First-principles data

Q: What does HISS give for hexagonal TaNb$_2$N$_3$ [P-62c]?
A: The volume per atom is 11.1 Å^3/atom.

Task: estimate the r2SCAN+rVV10 result for CoF$_2$(100) covered by ZrSe$_3$(001).
Answer: work of separation W$_{sep}$ 0.229 J m-2, closest atomic contact across the interface 3.10 Å and interface dipole potential -0.207 eV

Task: estimate the PBEsol result for rhombohedral Hf$_2$PdAl$_3$ [R-3m].
Answer: volume per atom 16.7 Å^3/atom

Q: What does r2SCAN give for monoclinic La$_8$Co$_2$S [C2/m]?
A: The Bader partial charge averaged over La sites is 0.60 e, the Bader partial charge averaged over Co sites is -1.65 e and the Bader partial charge averaged over S sites is -1.50 e.

Q: What does r2SCAN give for tetragonal PdZnIn [I4/mmm]?
A: The abs(C$_Q$) for Zn is 2.29 MHz, the highest NQR transition frequency for Zn is 0.686 MHz, the electric field gradient (EFG) V$_{zz}$ at indium nuclei is -7.64 ×10²¹ V/m², the quadrupole asymmetry parameter for indium is 0.00, the abs(C$_Q$) for In is 143 MHz and the highest NQR transition frequency for In is 23.8 MHz.

Task: estimate the r2SCAN+U+rVV10 result for orthorhombic K$_2$AgMnCl$_5$ [Cmc2$_1$].
Answer: electron occupation of the 3p subshell per potassium atom 6.0, centre of gravity of the occupied K 3p states with respect to the top of the valence band -11.77 eV, electron occupation of the 4d subshell per silver atom 9.9, centre of gravity of the occupied Ag 4d states with respect to the top of the valence band -1.63 eV, electron occupation of the 3d subshell per manganese atom 5.2 and centre of gravity of the occupied Mn 3d states with respect to the top of the valence band -2.93 eV

Task: estimate the r2SCAN with HSE06 band edges result for Co on Zr's site in Zr2WO4(PO4)2 [Pbcn] (in the growth that favours it most) (remark: further charges may be stable).
Answer: formation energy at the VBM for charge state +2 2.76 eV, formation energy at the VBM for charge state +1 2.21 eV, formation energy at the VBM for charge state 0 2.88 eV, formation energy at the VBM for charge state -1 4.58 eV, formation energy at the VBM for charge state -2 7.93 eV and formation energy at the VBM for charge state -3 13.34 eV

Task: estimate the the study of adsorption in HSE06 (starting from r2SCAN+rVV10's structures) result for a (0001)-oriented rhombohedral InGeSe surface [R-3m] (remark: at this coverage).
Answer: H adsorption energy (HSE06) 1.79 eV

Task: estimate the r2SCAN result for hexagonal MgHf$_2$Zr$_6$ [P-6m2].
Answer: reflectance at 450 nm 54 %, reflectance at 550 nm 55 %, reflectance at 633 nm 58 % and reflectance at 650 nm 60 %

Task: estimate the r2SCAN result for Ag2F5 [P-1].
Answer: maximum local magnetic moment 0.43 Bohr magnetons and μ$_{0M}$ 0.00 T

Q: What does HSE06 give for CoF2 [P42/mnm]?
A: The computed smallest direct band-gap energy E$_g$,dir is 5.04 eV.

Task: estimate the r2SCAN result for MnCoIrGa [F-43m].
Answer: volume per atom 13.1 Å^3/atom

Q: What does r2SCAN give for hexagonal Sr$_2$Cu$_6$As$_3$ [P-62m]?
A: The reflectance at 450 nm is 47 %, the reflectance at 550 nm is 38 %, the reflectance at 633 nm is 43 % and the reflectance at 650 nm is 43 %.

Task: estimate the r2SCAN result for hexagonal AgCoS$_2$ [P6$_3$/mmc] (at 300 K).
Answer: lattice contribution to the thermal conductivity parallel to a 26 W m⁻¹ K⁻¹, κ$_{lat}$ (b axis) 26 W m⁻¹ K⁻¹ and c-axis lattice thermal conductivity 16 W m⁻¹ K⁻¹

Q: What does r2SCAN give for a (22-1)-oriented monoclinic BaPbCo$_2$Fe$_2$F$_{12}$ surface [Cc]?
A: The surface formation energy is 0.45 J m-2.

Task: estimate the r2SCAN result for L12-ordered Au$_3$Cu.
Answer: lattice parameter a 4.011 Å, volumetric mass density 16.84 g/cm³ and mean nearest-neighbour distance 2.836 Å
As measured, Au3Cu (Pm-3m) has a = 4.088 Å (diffraction).

Task: estimate the r2SCAN+rVV10 result for P-3m1 Sb2Te(0001) on Pm-3m RbCaF3(100) (remark: this method failed a lab check: work of separation).
Answer: work of separation W$_{sep}$ 0.22 J m-2

Task: estimate the r2SCAN+rVV10 result for monoclinic KTcCl$_3$ [C2/c].
Answer: energy above the hull (EAH) 57 meV atom⁻¹, E$_{coh}$ per atom 3.79 eV atom⁻¹ and volumetric mass density 3.29 g/cm³

Q: What does r2SCAN with spin–orbit coupling give for CsSb(SO4)2 [P212121]?
A: The spin splitting of the valence band is 3 meV and the magnitude of the conduction-band spin splitting is 0.00 meV.

Q: What does r2SCAN+U give for orthorhombic ZnCoPu$_2$O$_8$ [Cmmm]?
A: The energy above the hull (EAH) is 70 meV atom⁻¹, the volumetric mass density is 8.40 g/cm³ and the formation energy per atom including spin-orbit coupling is -2.407 eV atom⁻¹.

Task: estimate the HSE06 result for monoclinic RbCuCl$_4$ [P2$_1$/c].
Answer: computed smallest direct band-gap energy E$_g$,dir 1.97 eV and computed electronic band gap E$_g$ with SOC included 1.90 eV

Task: estimate the r2SCAN+U result for trigonal KCrW$_2$O$_8$ [P-3m1].
Answer: net magnetization 0.00 μB/atom

Q: What does r2SCAN give for orthorhombic ZnPt$_3$O$_6$ [Cmmm]?
A: The elastic constant C$_{44}$ is 18.0 GPa, the elastic constant C$_{55}$ is 70.6 GPa and the elastic constant C$_{66}$ is 126 GPa.

Q: What does r2SCAN give for monoclinic K$_2$CeSi$_6$O$_{15}$ [C2/c]?
A: The first-neighbor distance r(Si–O) is 1.59 Å, the first-neighbor distance r(Ce–O) is 2.20 Å and the first-neighbor distance r(K–O) is 2.73 Å.